Simulation summary

DFT-r2SCAN run on TaTiN2 [P4/mmm] finished: energy above the hull (EAH) = 154 meV atom⁻¹, cohesive energy = 7.05 eV atom⁻¹, electronic density of states at the Fermi level N(EF) = 0.42 per eV per atom, unenhanced Sommerfeld coefficient γ = 3.96 mJ/(mol K²), volumetric mass density = 10.56 g cm⁻³, SOC-corrected formation energy = -1.491 eV atom⁻¹
DFT-r2SCAN run on YRhCu4 [Cmmm] finished: energy above the hull (EAH) = 0.0 meV atom⁻¹, cohesive energy = 4.51 eV atom⁻¹, electronic density of states at the Fermi level N(EF) = 0.32 per eV per atom, unenhanced Sommerfeld coefficient γ = 4.62 mJ/(mol K²), volumetric mass density = 8.33 g cm⁻³
DFT-r2SCAN run on Au3LiNa2 [P63/mmc] finished: energy above the hull (EAH) = 0.0 meV atom⁻¹, cohesive energy = 2.78 eV atom⁻¹, electronic density of states at the Fermi level N(EF) = 0.25 per eV per atom, unenhanced Sommerfeld coefficient γ = 3.54 mJ/(mol K²), volumetric mass density = 9.28 g cm⁻³, SOC-corrected formation energy = -0.449 eV atom⁻¹
DFT-r2SCAN run on BiPd2Ca2 [Immm] finished: energy above the hull (EAH) = 48 meV atom⁻¹, cohesive energy = 3.72 eV atom⁻¹, electronic density of states at the Fermi level N(EF) = 0.37 per eV per atom, unenhanced Sommerfeld coefficient γ = 4.40 mJ/(mol K²), volumetric mass density = 7.09 g cm⁻³, SOC-corrected formation energy = -0.769 eV atom⁻¹
DFT-r2SCAN run on Sc3PtZn3Si2 [P-62m] finished: energy above the hull (EAH) = 0.0 meV atom⁻¹, cohesive energy = 4.31 eV atom⁻¹, electronic density of states at the Fermi level N(EF) = 0.37 per eV per atom, unenhanced Sommerfeld coefficient γ = 7.92 mJ/(mol K²), volumetric mass density = 6.39 g cm⁻³, SOC-corrected formation energy = -0.807 eV atom⁻¹
DFT-r2SCAN run on Y4EuS5 [R-3m] finished: energy above the hull (EAH) = 0.0 meV atom⁻¹, cohesive energy = 5.65 eV atom⁻¹, electronic density of states at the Fermi level N(EF) = 0.40 per eV per atom, unenhanced Sommerfeld coefficient γ = 9.5 mJ/(mol K²), volumetric mass density = 5.10 g cm⁻³
DFT-r2SCAN run on Ru5Zr2MgSi2 [P4/mbm] finished: energy above the hull (EAH) = 34 meV atom⁻¹, cohesive energy = 6.02 eV atom⁻¹, electronic density of states at the Fermi level N(EF) = 0.47 per eV per atom, unenhanced Sommerfeld coefficient γ = 11.1 mJ/(mol K²), volumetric mass density = 8.34 g cm⁻³
DFT-r2SCAN run on Al16Ni3Sc4 [P4/mmm] finished: energy above the hull (EAH) = 31 meV atom⁻¹, cohesive energy = 4.31 eV atom⁻¹, electronic density of states at the Fermi level N(EF) = 0.23 per eV per atom, unenhanced Sommerfeld coefficient γ = 12.7 mJ/(mol K²), volumetric mass density = 3.50 g cm⁻³
DFT-r2SCAN run on Cr4NiLiSe8 [F-43m] finished: energy above the hull (EAH) = 23 meV atom⁻¹, cohesive energy = 3.69 eV atom⁻¹, electronic density of states at the Fermi level N(EF) = 0.25 per eV per atom, unenhanced Sommerfeld coefficient γ = 8.1 mJ/(mol K²), volumetric mass density = 5.29 g cm⁻³
DFT-r2SCAN run on Zn11La [I41/amd] finished: energy above the hull (EAH) = 0.0 meV atom⁻¹, cohesive energy = 1.94 eV atom⁻¹, electronic density of states at the Fermi level N(EF) = 0.25 per eV per atom, unenhanced Sommerfeld coefficient γ = 7.1 mJ/(mol K²), volumetric mass density = 7.54 g cm⁻³; vs lab value: Sommerfeld coefficient = 10.3 mJ/(mol K²), density = 7.27 g/cm³ (BaCd11 type, X-ray density, X-ray powder diffraction)
DFT-r2SCAN run on VHf2Ge2 [P4/mbm] finished: energy above the hull (EAH) = 47 meV atom⁻¹, cohesive energy = 5.69 eV atom⁻¹, electronic density of states at the Fermi level N(EF) = 0.48 per eV per atom, unenhanced Sommerfeld coefficient γ = 5.65 mJ/(mol K²), volumetric mass density = 10.61 g cm⁻³, SOC-corrected formation energy = -0.659 eV atom⁻¹
DFT-r2SCAN run on LaPd4Sn12 [Im-3] finished: energy above the hull (EAH) = 33 meV atom⁻¹, cohesive energy = 3.85 eV atom⁻¹, electronic density of states at the Fermi level N(EF) = 0.47 per eV per atom, unenhanced Sommerfeld coefficient γ = 18.7 mJ/(mol K²), volumetric mass density = 7.83 g cm⁻³, SOC-corrected formation energy = -0.351 eV atom⁻¹
DFT-r2SCAN run on Ti3FeIr2Ga2Al [Amm2] finished: energy above the hull (EAH) = 47 meV atom⁻¹, cohesive energy = 5.40 eV atom⁻¹, electronic density of states at the Fermi level N(EF) = 0.29 per eV per atom, unenhanced Sommerfeld coefficient γ = 6.21 mJ/(mol K²), volumetric mass density = 9.41 g cm⁻³, SOC-corrected formation energy = -0.709 eV atom⁻¹
DFT-r2SCAN run on PdYCa [C2/m] finished: energy above the hull (EAH) = 83 meV atom⁻¹, cohesive energy = 3.97 eV atom⁻¹, electronic density of states at the Fermi level N(EF) = 0.82 per eV per atom, unenhanced Sommerfeld coefficient γ = 5.76 mJ/(mol K²), volumetric mass density = 4.39 g cm⁻³
DFT-r2SCAN run on Ir2NiYB [P4/mmm] finished: energy above the hull (EAH) = 51 meV atom⁻¹, cohesive energy = 6.50 eV atom⁻¹, electronic density of states at the Fermi level N(EF) = 0.15 per eV per atom, unenhanced Sommerfeld coefficient γ = 1.80 mJ/(mol K²), volumetric mass density = 12.73 g cm⁻³, SOC-corrected formation energy = -0.631 eV atom⁻¹
DFT-r2SCAN run on Al3AuCuNiZr3 [P-6] finished: energy above the hull (EAH) = 2 meV atom⁻¹, cohesive energy = 5.07 eV atom⁻¹, electronic density of states at the Fermi level N(EF) = 0.39 per eV per atom, unenhanced Sommerfeld coefficient γ = 8.28 mJ/(mol K²), volumetric mass density = 7.33 g cm⁻³, SOC-corrected formation energy = -0.659 eV atom⁻¹
DFT-r2SCAN run on Sc5Si2Bi [I4/mcm] finished: energy above the hull (EAH) = 24 meV atom⁻¹, cohesive energy = 4.72 eV atom⁻¹, electronic density of states at the Fermi level N(EF) = 0.73 per eV per atom, unenhanced Sommerfeld coefficient γ = 13.68 mJ/(mol K²), volumetric mass density = 4.78 g cm⁻³, SOC-corrected formation energy = -0.741 eV atom⁻¹
DFT-r2SCAN run on Ga16Co3Er4 [P4/mmm] finished: energy above the hull (EAH) = 0.0 meV atom⁻¹, electronic density of states at the Fermi level N(EF) = 0.16 per eV per atom, unenhanced Sommerfeld coefficient γ = 9.0 mJ/(mol K²), volumetric mass density = 8.44 g cm⁻³
DFT-r2SCAN run on Zn2Cu4Sc [I4/mmm] finished: energy above the hull (EAH) = 31 meV atom⁻¹, cohesive energy = 3.42 eV atom⁻¹, electronic density of states at the Fermi level N(EF) = 0.50 per eV per atom, unenhanced Sommerfeld coefficient γ = 8.33 mJ/(mol K²), volumetric mass density = 7.50 g cm⁻³
DFT-r2SCAN run on Ir3NiSb8 [P2/m] finished: energy above the hull (EAH) = 49 meV atom⁻¹, cohesive energy = 4.21 eV atom⁻¹, electronic density of states at the Fermi level N(EF) = 0.30 per eV per atom, unenhanced Sommerfeld coefficient γ = 8.5 mJ/(mol K²), volumetric mass density = 9.95 g cm⁻³, SOC-corrected formation energy = -0.338 eV atom⁻¹
DFT-r2SCAN run on Au3PdLa [P21/m] finished: energy above the hull (EAH) = 99 meV atom⁻¹, cohesive energy = 4.29 eV atom⁻¹, electronic density of states at the Fermi level N(EF) = 0.36 per eV per atom, unenhanced Sommerfeld coefficient γ = 4.20 mJ/(mol K²), volumetric mass density = 13.37 g cm⁻³, SOC-corrected formation energy = -0.629 eV atom⁻¹
DFT-r2SCAN run on Ni9Sr2Ge [Cmmm] finished: energy above the hull (EAH) = 78 meV atom⁻¹, cohesive energy = 4.20 eV atom⁻¹, electronic density of states at the Fermi level N(EF) = 0.73 per eV per atom, unenhanced Sommerfeld coefficient γ = 20.6 mJ/(mol K²), volumetric mass density = 7.48 g cm⁻³
DFT-r2SCAN run on Ni15VSb4 [P4/mmm] finished: energy above the hull (EAH) = 42 meV atom⁻¹, cohesive energy = 4.34 eV atom⁻¹, electronic density of states at the Fermi level N(EF) = 0.82 per eV per atom, unenhanced Sommerfeld coefficient γ = 38.8 mJ/(mol K²), volumetric mass density = 9.61 g cm⁻³, SOC-corrected formation energy = -0.102 eV atom⁻¹
DFT-r2SCAN run on SnRh3La3 [Cmcm] finished: energy above the hull (EAH) = 69 meV atom⁻¹, cohesive energy = 5.28 eV atom⁻¹, electronic density of states at the Fermi level N(EF) = 0.84 per eV per atom, unenhanced Sommerfeld coefficient γ = 13.86 mJ/(mol K²), volumetric mass density = 8.50 g cm⁻³, SOC-corrected formation energy = -0.796 eV atom⁻¹